DFT results

Crystal	Space group	System	Theory	V/N [Å3/atom]	experiment
LaZrO2N	Pnma	-	PBE	14.2	-
trigonal K<sub>2</sub>Al<sub>2</sub>Sb<sub>2</sub>O<sub>7</sub>	P-3m1, No. 164	-	r²SCAN	17.1	volume 17.00 Å³/atom (293 K, diffraction)
CsCl-type caesium hydride	-	-	r²SCAN	27.7	CsH (Fm-3m): volume 32.40 Å³/atom (diffraction)
orthorhombic AuHgGaP<sub>2</sub>	I2<sub>1</sub>2<sub>1</sub>2<sub>1</sub>, No. 24	-	r²SCAN	20.0	-
hexagonal MgHfSn	P6<sub>3</sub>/mmc, No. 194	-	r²SCAN	21.1	-
orthorhombic CaMgAlF<sub>7</sub>	Imma, No. 74	-	r²SCAN	12.3	-
hexagonal manganous sulfide	P6<sub>3</sub>/mmc, No. 194	-	r²SCAN	17.0	MnS (F-43m): volume 21.95 Å³/atom (diffraction)
tetragonal rubidium indium selenide	P4<sub>1</sub>2<sub>1</sub>2, No. 92	-	r2SCAN+rVV10	33.5	RbInSe2 (C2/c): volume 32.77 Å³/atom (diffraction)
rock-salt barium monoselenide	-	-0.5% isotropic strain within the (001) plane	PET-MAD-S 1.6 (machine-learned potential)	36.2	unstrained BaSe (Fm-3m): volume 35.94 Å³/atom (diffraction)
orthorhombic Cs<sub>2</sub>TeSe<sub>2</sub>	Immm, No. 71	-	r²SCAN	37.6	-
hexagonal PaCuSi	P6<sub>3</sub>/mmc, No. 194	-	r²SCAN	18.2	-
delafossite LaCuO<sub>2</sub>	R-3m, No. 166	external pressure of 16 GPa	PBE+U	16.4	LaCuO2 (R-3m) at ambient pressure: volume 18.10 Å³/atom (diffraction)